DFT results

formula; symmetry; system; method; volume [Å^3/atom]; observed
Mg(OH)₂·H₂O; P1; -; r2SCAN+D3; 7; -
antiperovskite Sc₃BPb; -; -; PET-OMAD-S (machine-learned potential); 20; volume 19.75 Å³/atom (diffraction)
NaMgGe; P4/nmm; -; PBE; 24; -
Lu₃Ta₂N₅; R3̄m; -; r²SCAN; 12; -
Sc2C; P-3m1; -; r²SCAN; 18; -
CaTi₂N₂; I4/mmm; -; r²SCAN; 14; -
ZnTi(BO₃)₂; R3̄; -; r2SCAN+rVV10; 9; -
BeGa₂O₄; P2₁/m; under biaxial strain of +3.6% in the (001) plane; GFN1-xTB (tight binding); 12; -
zincblende aluminum antimonide; -; -; optB86b-vdW; 30; volume 28.86 Å³/atom (diffraction)
Bi₂TeS₂; P3m1; -; r²SCAN; 30; -
NaTaN₂; R3̄m; under biaxial strain of -0.8% in the (112̄0) plane; PBEsol; 12; -
beta-strontium cyanamide; -; -; LDA; 16; volume 17.12 Å³/atom (293 K, diffraction)
Mg₂TiRu₂; I4/mmm; -; PBEsol; 16; -
MoZn2; Cmcm; -; r²SCAN; 15; -
YRu2P2; I4/mmm; -; LDA; 15; -
cubic perovskite SrCrO3; Pm-3m; -; r2SCAN+U; 11; -